{"formula": "Mg2Pt2In", "sg": "C2/c, No. 15", "xc": "DFT (r2SCAN)", "⟨q_Bader⟩(Mg) [e]": 1.60, "⟨q_Bader⟩(Pt) [e]": -1.72, "⟨q_Bader⟩(In) [e]": 0.24}
{"formula": "Sr4Ga2Bi5", "sg": "P2/m, No. 10", "xc": "r2SCAN+rVV10", "average Bader volume of Sr [Å^3]": 21.5, "average Bader volume of Ga [Å^3]": 28.3, "average Bader volume of Bi [Å^3]": 43.8}
{"formula": "CuWO3", "sg": "P-1, No. 2", "xc": "DFT (r2SCAN)", "calculated density [g/cm^3]": 7.31, "E_compound − E_competing phases [meV/atom]": 37, "atomisation energy per atom [eV atom⁻¹]": 5.89, "DOS(EF) [per eV per atom]": 0.09}
{"formula": "B-Ta2O5", "sg": "C2/c", "case": "(001) surface, 5.4 Å film", "xc": "hybrid DFT (HSE06)", "calculated minimum direct band gap [eV]": 4.321, "experiment": "bulk Ta2O5 (Amm2): band gap = 4.0 eV (powder, diffuse reflectance)"}
{"formula": "potassium metatitanate", "sg": "Cmcm, No. 63", "case": "niobium-for-titanium substitution (NbTi)", "xc": "r2SCAN with HSE06 band edges", "remark": "further charges may be stable", "full width at half maximum of the emission band at room temperature for hole capture at charge 0 [eV]": 0.68}
{"formula": "SrPbTeO6", "sg": "P312, No. 149", "xc": "DFT (r2SCAN)", "calculated energy gap [eV]": 2.33}
{"formula": "Pt5Ga3/GaN (0001) stack", "xc": "DFT (r2SCAN)", "interfacial energy [J/m²]": 1.09}
{"formula": "IrIn", "sg": "C2/m, No. 12", "xc": "DFT (r2SCAN)", "⟨q_Bader⟩(Ir) [e]": -0.80, "⟨q_Bader⟩(In) [e]": 0.80}
{"formula": "ZrPdAuTl", "sg": "F-43m, No. 216", "xc": "DFT (r2SCAN)", "E_f [eV atom⁻¹]": -0.41}
{"formula": "zircon-type lanthanum vanadate", "case": "indium-for-vanadium substitution (In_V), 1/6 substitution", "xc": "hybrid DFT (HSE06)", "calculated gap between the highest occupied and lowest unoccupied levels [eV]": 0.000}
{"formula": "KTm2Cu3Se5", "sg": "Cmcm", "xc": "DFT (r2SCAN)", "ratio of bulk to shear moduli (K/G)": 1.66, "compressional wave velocity [km s⁻¹]": 3.79, "shear-wave speed cs [km s⁻¹]": 2.19, "mean sound speed [km s⁻¹]": 2.43, "Debye characteristic temperature [K]": 258, "theoretical minimum κL [W/(m·K)]": 0.58}
{"formula": "amorphous Y2O3–ZrO2–Lu2O3–TiO2 (37.2 mol% Y2O3, 42.3 mol% ZrO2, 8.8 mol% Lu2O3, 11.7 mol% TiO2)", "xc": "r2SCAN+rVV10", "remark": "a learned potential made the glass; this method failed its lab check; its conductivities tend to be low", "Allen–Feldman thermal conductivity κAF at T = 600 K [W/(m·K)]": 1.04}
{"formula": "pentlandite-type Co8PdS8", "case": "neutral cobalt vacancy (VCo), Co-rich", "xc": "DFT (r2SCAN)", "E_f (unrelaxed) [eV]": 0.81, "change in net magnetic moment [μ_B]": 0.3}
{"formula": "AlZrZnSn", "sg": "Pmmm, No. 47", "xc": "DFT (PBEsol)", "E_f [eV atom⁻¹]": -0.35}
{"formula": "Fe4Ni3", "sg": "P-1, No. 2", "xc": "DFT (r2SCAN)", "shear modulus G [GPa]": 62}
{"formula": "(NH4)2SnP4O13", "sg": "P-1, No. 2", "case": "119Sn Mössbauer spectrum", "xc": "r2SCAN+rVV10", "isomer shift at Sn nuclei (CaSnO3 or SnO2 standard) [mm/s]": -0.18, "Sn quadrupole splitting [mm/s]": -0.40, "Vzz(Sn) [×10²¹ V/m²]": 4.84, "EFG asymmetry parameter η at the Sn site": 0.21}